First-principles data

Compound & Symmetry & Case & experimental value & Theory & Result \\
\hline
bismuth orthoniobate & I41/a & - & BiNbO4 (P-1): optical gap 3.36 eV (at an unstated temperature, by diffuse reflectance, on a polycrystal) & HSE & calculated smallest direct gap 4.358 eV \\
lanthanum orthotantalate & Cmc21 & - & - & HSE & calculated smallest direct gap 5.028 eV \\
Y2TeSeF2 & C2/m & +0.5% equibiaxial strain in (010) & - & HSE & calculated smallest direct gap 1.641 eV \\
Cd2HgZnTe4 & P3m1 & strained +2.25% in shear between [0001] and [11-20] & - & HSE & calculated smallest direct gap 0.974 eV; energy relative to the unstrained cell 0.738 meV/atom; shear stress 0.311 GPa \\
fergusonite LaNbO4 & C2/c & -1% biaxial strain in the (010) plane & unstrained LaNbO4 (monoclinic fergusonite, C2/c): band gap 4.35 eV (powder, UV-vis diffuse reflectance) & HSE & calculated smallest direct gap 5.466 eV \\
gallium orthotantalate & Cmmm & under uniaxial strain of +3% in the [010] direction & - & DD-RSH-CAM & calculated smallest direct gap 4.664 eV \\
CdZn3S4 & Cm & (010) surface, 7.7 Å film & Cd0.25Zn0.75S (alloy, P63mc): band gap 3.2 eV (film, optical absorption) & GGA-PBEsol & calculated smallest direct gap 2.394 eV \\
TiSi4C5 & I-4m2 & - & - & TASK & calculated smallest direct gap 1.537 eV \\
Sc3AlN4 & R-3m & +1% equibiaxial strain in (0001) & - & HSE & calculated smallest direct gap 2.715 eV \\
rutile GeO2 & P42/mnm & +4.5% shear strain between [001] and [110] & unstrained GeO2 (rutile, P42/mnm): band gap 4.68 eV (10 K, optical absorption) & B3LYP & calculated smallest direct gap 3.638 eV; energy relative to the unstrained cell 8.891 meV/atom; shear stress 6.621 GPa \\
BaSrCu2S2F2 & P4mm & +3.6% shear strain between [110] and [001] & - & HSE & calculated smallest direct gap 2.898 eV \\
Cs2BiOF5 & I4mm & - & - & GGA-PBEsol & calculated smallest direct gap 1.852 eV \\
Li3H3I2ClBr3 & Cm & (001) in-plane biaxial strain of +1%, no out-of-plane cell relaxation & - & GGA-PBEsol & calculated smallest direct gap 3.897 eV \\
Ac4N2S3 & C2/m & - & - & r²SCANh & calculated smallest direct gap 2.225 eV \\
CsPbI3 & I4/mcm & - & - & GGA-PBEsol & calculated smallest direct gap 1.337 eV \\
LiIn2AsS2 & I-4m2 & - & - & vdW-DF-cx & calculated smallest direct gap 0.627 eV \\